Q: What does PBE give for Hf1 S2 Se2 Sn1 (P3m1) (-1.5% equibiaxial strain in (0001))?
A: The theoretical minimum direct band gap is 1.165 eV.

Task: estimate the PBEsol+D3(BJ) result for ordered Mg₀.₇₅Zn₀.₂₅O (Pm3̄m) (-1% equibiaxial strain in (001)).
Answer: theoretical minimum direct band gap 3.602 eV

Q: What does HSEsol give for a two-dimensional crystal of Se2 Ti1 (fixed TiS₂ cell)?
A: The theoretical minimum direct band gap is 0.998 eV.

Q: What does HSE06@PBE give for cubic perovskite CsCaBr3 (Pm-3m)?
A: The theoretical minimum direct band gap is 5.809 eV.

Q: What does HSE06@PBE give for cubic BAs (uniaxially strained by +4.5% along [111], zero transverse strain)?
A: The theoretical minimum direct band gap is 3.240 eV.
Measurements on unstrained BAs (zinc blende, F-43m) find a smallest direct gap of 4.12 eV (300 K, spectroscopic ellipsometry).

Q: What does PBE give for Al1 B1 N2 (P4̄m2) (-1% equibiaxial strain in (110))?
A: The theoretical minimum direct band gap is 2.970 eV.

Q: What does PBE+D3(BJ) give for Br3 Li6 N1 (Fm3̄m)?
A: The theoretical minimum direct band gap is 2.335 eV.

Q: What does HSE06 give for ordered InP₀.₅As₀.₅ (I4̄2d) (+0.8% equibiaxial strain in (100))?
A: The theoretical minimum direct band gap is 0.634 eV.

Task: estimate the PBE+SOC result for BeTe (F-43m).
Answer: theoretical minimum direct band gap 3.275 eV
Measurements on it find a smallest direct gap of 4.1 eV (zinc blende, 300 K, optical reflection).

Q: What does GW (G0W0@PBE) give for antifluorite K₂Se (Fm3̄m) (P = 3 GPa)?
A: The theoretical minimum direct band gap is 4.391 eV.

Task: estimate the HSE06@PBE result for tetragonal ZrO₂.
Answer: theoretical minimum direct band gap 6.190 eV
Measurements on ZrO2 (tetragonal, P42/nmc) find a smallest direct gap of 5.87 eV (film, nanostructure, 5 nm layers in Al2O3 nanolaminate, Al2O3 absorption subtracted, optical transmission and reflection).

Task: estimate the HSE06 result for NaInSe2 (R-3m).
Answer: theoretical minimum direct band gap 2.182 eV